| compound | symmetry | system | theory | remark | result | observed |
|---|---|---|---|---|---|---|
| KPuP2S7 | P21/c | - | r2SCAN meta-GGA | - | elastic stiffness constant C11 34.2 GPa; elastic stiffness constant C12 14.0 GPa; elastic stiffness constant C13 11.4 GPa; elastic stiffness constant C22 34.4 GPa; elastic stiffness constant C23 15.7 GPa; elastic stiffness constant C33 64.9 GPa | - |
| C₄H₉NOS₂ | P1̄ | - | r²SCAN+rVV10 | - | average electron effective mass 2.70 m_e | - |
| ordered ZnSn₀.₅Ge₀.₅O₃ | R3 | - | r2SCAN meta-GGA | - | volume 10 Å³/atom | - |
| Mg-Hf-Pd compound Mg₅HfPd₆ | Immm | - | r2SCAN meta-GGA | - | heat of formation -0.7 eV atom⁻¹ | - |
| matlockite-type SrClF | - | mobile electrons | r²SCAN + SOC | - | maximum PF/τ at 300 K 3.3 ×10¹⁰ W/(m K² s); maximum PF/τ at 600 K 9.3 ×10¹⁰ W/(m K² s); maximum PF/τ at 900 K 18 ×10¹⁰ W/(m K² s) | - |
| Ca₂BiInO₆ (calcium bismuth indium oxide) | R3̄ | - | r2SCAN meta-GGA | - | compression modulus 124 GPa | - |
| Nd2Co(SO4)2(TeO3)2 | P-1 | (010) surface, ending in O over O and O, from the bulk band edges | r²SCAN+U | 4f levels left out | surface IP 6.8 eV | - |
| MgCuP (magnesium copper phosphide) | P6₃mc | - | r2SCAN meta-GGA | - | K/G 2.13; longitudinal speed of sound 5.95 km s⁻¹; speed of sound (transverse waves) 3.20 km s⁻¹; average sound speed v_avg 3.57 km s⁻¹; θ_Debye 432 K; minimum lattice thermal conductivity 1.1 W m-1 K-1 | - |
| half-Heusler TiIrSb | F-43m | +2.4% uniaxial strain along [110] | r2SCAN meta-GGA | - | calculated E_gap 1.0 eV | unstrained TiIrSb (F-43m): optical gap = 2.4 eV (diffuse reflectance) |
| SbSeI | P21/m | - | r²SCAN+rVV10 | - | volume 34 Å³/atom | SbSeI (Pnma): volume = 31.15 Å³/atom (diffraction) |
| Mg₃MoN₄ (magnesium molybdenum nitride) | Pmn2₁ | nitrogen-site oxygen, at (0.23, 0.68, 0.6) on the 4b Wyckoff position | r²SCAN with HSE06 band edges | further charges may be stable | emission FWHM at 300 K for hole capture in charge state 0 0.63 eV | - |
| C14H10As4 | P-1 | - | r²SCAN+D3(BJ) | - | calculated smallest direct gap 1.097 eV | - |
| C₁₃H₁₅NO₄ | P1̄ | - | r²SCAN+rVV10 | - | elastic stiffness constant C44 1.6 GPa; elastic stiffness constant C55 6.5 GPa; elastic stiffness constant C66 4.8 GPa; elastic stiffness constant C14 0.1 GPa; elastic stiffness constant C15 -0.3 GPa; elastic stiffness constant C16 -2.1 GPa | - |
| Sc-Ir-Au-Zn compound Sc₄IrAu₂Zn | R3̄m | - | r2SCAN meta-GGA | - | volume 18 Å³/atom | - |
| C3H16Cd2N2O14S3 | P-1 | - | r²SCAN+rVV10 | - | elastic stiffness constant C45 -3.7 GPa; elastic stiffness constant C46 -3.5 GPa; elastic stiffness constant C56 0.0 GPa | - |
| KF(100) on hexagonal GaN(112̄0) | - | - | r²SCAN+rVV10 | - | W_sep 0.910 J m⁻²; smallest cross-interface atomic separation 2.26 Å; interface dipole potential -3.81 eV | - |